formula  symmetry  case  lab value  theory  remark  calculated lowest direct band-gap energy E_dir [eV]
3C-carborundum  F-43m  (110) surface plane, 7.7 Å layer with hydrogen surface passivation  bulk SiC (3C, F-43m): smallest direct gap = 5.8 eV (X5v-X1c critical point transition, assigned with band calculation, reflectivity)  PBE0@PBE  -  3.792
Ga2PAs  Cmm2  -3% [100] uniaxial strain  GaP0.5As0.5 (alloy, F-43m): smallest direct gap = 2.04 eV (polycrystal, 1e+17 carriers per cm³, 300 K, electroreflectance)  GLLB-SC  -  1.788
wurtzite boron nitride  -  under +4.5% shear between [1-100] and [0001]  BN (hexagonal (h-BN), P63/mmc): smallest direct gap = 6.4 eV (film, 300 K, photocurrent spectroscopy)  GW (G₀W₀@PBE)  -  10.17
Zn2STe  R3m  -  -  DFT (PBEsol)  -  0.249
Bi2SeTe2  -  two-dimensional structure, 180°-twisted bilayer, Te-on-Te stacking  -  hybrid DFT (HSE06)  -  1.292
tetragonal lead(II) titanate  P4mm  -  -  GW (G₀W₀@PBEsol)  -  4.614
NaCuSe  P4/nmm  -1.2% uniaxial strain along [110]  -  hybrid DFT (HSE06)  -  1.262
In3GaSe4  P3m1  -2% [11-20] uniaxial strain  -  DFT (LDA)  -  0.305
galena (lead monosulfide)  -  under biaxial strain of +2.4% in the (001) plane  unstrained PbS (rocksalt, Fm-3m): smallest direct gap = 0.41 eV (300 K)  DFT (PBE)  -  0.599
MgZnSSe  P3m1  -  -  DFT (PBEsol)  -  1.629
Cd3Sn2MgO6  P4mm  at 6 GPa  -  DFT (r2SCAN)  -  0.850
YGaN2  P-4m2  -1% biaxial strain in the (001) plane  -  PBE0@PBE  -  3.689
clausthalite (lead monoselenide)  -  at 6 GPa  PbSe (rocksalt, Fm-3m) at ambient pressure: smallest direct gap = 0.29 eV (300 K, direct)  DFT (r2SCAN)  -  0.324
ZnSe (zinc monoselenide)  -  -1% [001] uniaxial strain  unstrained ZnSe (zincblende, F-43m): band gap = 2.7 eV (298 K)  rSCAN  -  1.849
SnHfO4  Cmmm  on the lattice of SnGeO4  -  GW (G₀W₀@PBE)  -  4.879
Mg2CrMoO8  Amm2  -1.5% [100] uniaxial strain  -  hybrid DFT (HSE06)  doubtful: the run may have ended in a false, metastable or unconverged electronic or spin state  3.898
Ta2O5 (ditantalum pentoxide)  Cmmm  (010) surface plane, 6.6 Å slab  bulk Ta2O5 (Amm2): band gap = 4.0 eV (powder, diffuse reflectance)  DFT (PBEsol)  -  2.651
SnSi3C4  P3m1  -  -  HSE06@PBE  -  3.585
vacancy-ordered double perovskite cesium titanium(IV) chloride  -  under biaxial strain of +1.6% in the (001) plane  -  DFT (PBEsol)  -  2.237
La2ScInO6  P2_1/c  -  -  r2SCANh  -  5.850
cubic boron monoarsenide  F-43m  under biaxial strain of +2.4% in the (111) plane  unstrained BAs (zinc blende, F-43m): smallest direct gap = 4.12 eV (300 K, spectroscopic ellipsometry)  GW (G₀W₀@PBEsol)  -  3.762
cubic diamond (carbon)  -  under biaxial strain of -1% in the (001) plane  unstrained C (diamond, Fd-3m): smallest direct gap = 7.3 eV  GW (G₀W₀@PBEsol)  -  7.283
Ga2PSb  -  film, in (11-20) orientation,, ≈8 Å thick, Sb → As substitution at the outermost Sb sites  -  r2SCAN+D3(BJ)  -  1.623
GaP (gallium monophosphide)  -  under biaxial strain of -0.75% in the (001) plane  unstrained GaP (zincblende, F-43m): smallest direct gap = 2.78 eV (300 K)  PBEsol0  -  3.533
rutile ZnF2  P42/mnm  +1% biaxial strain in the (001) plane  unstrained ZnF2 (P42/mnm): band gap = 7.0 eV  LDA+U  -  4.265
AlN (aluminium nitride)  -  +3% [11-20] uniaxial strain  unstrained AlN (2H, P63mc): band gap = 6.2 eV (300 K)  GW (G₀W₀@PBE)  -  5.533
AsSbSe2Te  -  two-dimensional structure, bilayer, 0° twist, Se atop Se  -  HSE03  -  0.829
ScSbSeTe2  Cm  -  -  r2SCAN+rVV10  -  0.581
BaMg2Sb2  P-3m1  -  -  GW (G₀W₀@PBE)  -  2.117
half-Heusler ScNiSb  -  -  -  rSCAN  -  1.342
AlBN2  P3m1  under biaxial strain of -1.2% in the (10-10) plane  -  hybrid DFT (HSE06)  -  6.614
YSc2AlN4  I-4m2  -  -  DFT (PBEsol)  -  0.332